First-principles data

rhombohedral MgS in R3m, #160 was studied in r²SCAN, where its density equals 2.06 g/cm³ and its cohesive energy equals 3.98 eV/atom. Experimentally, MgS (Fm-3m) has a density of 2.68 g/cm³ (pycnometry) and a cohesive energy of 4.04 eV per atom (with the zero-point energy taken out).
Within r2SCAN+rVV10, orthorhombic K$_3$In$_2$As$_3$ in Cmce, #64 is found to have a density of 3.85 g/cm³, an energy above competing phases of -8 meV/atom and a cohesive energy of 2.75 eV/atom.
Cs7V2I5Br6 in C2/m was studied in r2SCAN+U, where its density equals 3.85 g/cm³ and its energy above competing phases equals 37 meV/atom.
Within GGA-PBEsol, Mg7Zr2S11 in C2/m is found to have a density of 3.06 g/cm³.
tetragonal Cr$_2$TaO$_6$ in P4$_2$/mnm, #136 was studied in r²SCAN, where its density equals 6.81 g/cm³, its energy above competing phases equals 10 meV/atom, its cohesive energy equals 6.16 eV/atom and its states at Fermi level equals 0.22 per eV per atom.
Within r²SCAN, cubic Ti$_3$ZnN in Pm$\bar{3}$m, #221 is found to have a density of 5.43 g/cm³, an energy above competing phases of 23 meV/atom, a cohesive energy of 5.04 eV/atom and a states at Fermi level of 0.61 per eV per atom.
Within r²SCAN, monoclinic Cu$_2$SiSe$_3$ in Cc, #9 is found to have a density of 5.25 g/cm³, an energy above competing phases of 19 meV/atom and a cohesive energy of 3.69 eV/atom. Measurements on it find a density of 5.237 g/cm³ (β, monoclinic, X-ray density).
KNiBr3 in I4/mcm was studied in r2SCAN+rVV10, where its density equals 4.38 g/cm³, its energy above competing phases equals 56 meV/atom and its cohesive energy equals 3.21 eV/atom.
Within r²SCAN, monoclinic CsNaCuS$_3$ in C2, #5 is found to have a density of 2.83 g/cm³ and a cohesive energy of 3.21 eV/atom.
Within r2SCAN+rVV10, monoclinic LiBeN in P2$_1$/c, #14 is found to have a density of 1.99 g/cm³ and a cohesive energy of 4.46 eV/atom.
Within GGA-PBEsol, CsCl-type TiRu is found to have a density of 8.751 g/cm³, a mean distance to the nearest neighbour of 2.638 Å, a lattice constant a of 3.046 Å and a mean distance from the Ti site to its 8 nearest neighbours of 2.638 Å. In the lab, TiRu (Pm-3m) shows a = 3.06 Å.
Within r2SCAN+rVV10, Li2Ge3ON4 in Pca21 is found to have a density of 4.63 g/cm³, an energy above competing phases of 2 meV/atom and a cohesive energy of 4.59 eV/atom.
Within r²SCAN, tetragonal Li$_{10}$Sc$_3$TeBr$_{17}$ in I4/mcm, #140 is found to have a density of 3.63 g/cm³ and a cohesive energy of 3.44 eV/atom.
rhombohedral BaSn(BO$_3$)$_2$ in R$\bar{3}$c, #167 was studied in r²SCAN, where its density equals 4.81 g/cm³, its energy above competing phases equals -25 meV/atom and its cohesive energy equals 6.08 eV/atom.
Within r²SCAN, KNa3HgTe3 in Pmm2 is found to have a density of 4.20 g/cm³ and a cohesive energy of 2.30 eV/atom.
hexagonal ordered Hf$_{0.5}$Zr$_{0.5}$Br$_2$ in P$\bar{6}$m2, #187 was studied in r2SCAN+rVV10, where its density equals 6.67 g/cm³, its energy above competing phases equals 23 meV/atom and its cohesive energy equals 4.52 eV/atom.